Simulation summary

formula	space group	system	method	remark	result	experiment
triclinic CuWO4	P-1	-	LAK	in its own antiferromagnetic order	magnetization M 0.00 μB/atom	-
Rb2NaNbOF5	I4mm	-	r²SCAN	-	m_n* parallel to the (001) plane 28 m0; electron effective mass along the c axis 13 m0	-
ordered SnSe1.5S0.5	Fmm2	cell parameters taken from Pb2Se3S	r²SCAN	without LO-TO splitting	highest Γ-point phonon frequency 355 cm⁻¹	-
SnTcF6	R-3	-	r2SCAN shifted to the HSE06 gap	-	E_onset (direct absorption, α = 1/μm) 3.76 eV; computed offset of the absorption onset above the band gap 0.02 eV; E_onset (direct absorption, α = 10/μm) 3.89 eV; optical absorption coefficient for vertical transitions at a wavelength of 589 nm 0.00 per μm; photovoltaic efficiency limit of a 0.5 μm film from direct optical transitions 0.3 %	-
Ba2MnS3	Pnma	-	HSE06	-	computed minimum direct energy gap 2.78 eV	-
LaRh6Ge3As	P-6m2	-	r²SCAN	metallic, and in good metals electrons carry most of the heat	Pugh's ratio B/G 2.29; longitudinal speed of sound 5.46 km/s; speed of sound (transverse waves) 2.87 km/s; v_m 3.21 km/s; T_Debye 381 K; glass limit of κ_lat 0.99 W/(m·K)	-
BiCoSeO6	P-31c	-	r2SCAN+U	-	Se–O nearest-neighbor distance 1.81 Å; Co–O nearest-neighbor distance 1.89 Å; Bi–O nearest-neighbor distance 2.36 Å	-
Sr2Ge	P63/mmc	-	r²SCAN	-	Ge-site V_zz 4.39 ×10²¹ V/m²; (V_xx − V_yy)/V_zz at the Ge site 0.00; absolute value of the nuclear quadrupole coupling constant of germanium 20.8 MHz; highest Ge NQR frequency 3.47 MHz	-
MgPd15In4	P4/mmm	-	r²SCAN	-	L* 85; CIE a* -3; b* coordinate in CIELAB colour space 5; chroma (C*_ab) 6	-
Mg4P6N12S	I-43m	holes	HSE06 + spin-orbit coupling	The holes are so heavy that they may hop rather than move in bands, which the calculation assumes	peak relaxation-time-normalized power factor at room temperature 20 ×10¹⁰ W/(m K² s); peak relaxation-time-normalized power factor at 600 K 25 ×10¹⁰ W/(m K² s); peak relaxation-time-normalized power factor at 900 K 26 ×10¹⁰ W/(m K² s)	-
HfRu2FeC	P4/mmm	neutral interstitial N (N_i), supercell size: 30 atoms, reference: pure elements	PBEsol	-	E_form 0.71 eV	-
Sc3NiPt2	P4/mmm	-	r²SCAN	-	DOS(E_F) (with SOC) 0.61 per eV per atom; atomisation energy per atom including spin-orbit effects 5.49 eV per atom	-
SbB3N4	Cm	cell parameters taken from AlB3N4	rev-vdW-DF2	-	hole effective mass (harmonic mean over directions) 0.994 m0	-
YScIn2N4	P4mm	(001) biaxial strain, ε = -1%	HISS	-	computed E_gap 2.17 eV	-
PbSe	Pm-3m	-	r2SCAN+rVV10	-	magnetization M 0.00 μB/atom	-
(110)-oriented cubic SrSnO3 surface	Pm-3m	terminated by a half-occupied layer of O, with SrSnO beneath, from the bulk band edges	HSE06	-	valence band maximum below the vacuum level 7.26 eV	SrSnO3 (Pnma): surface ionisation energy 7.923 eV (film, 11 nm, in situ UPS)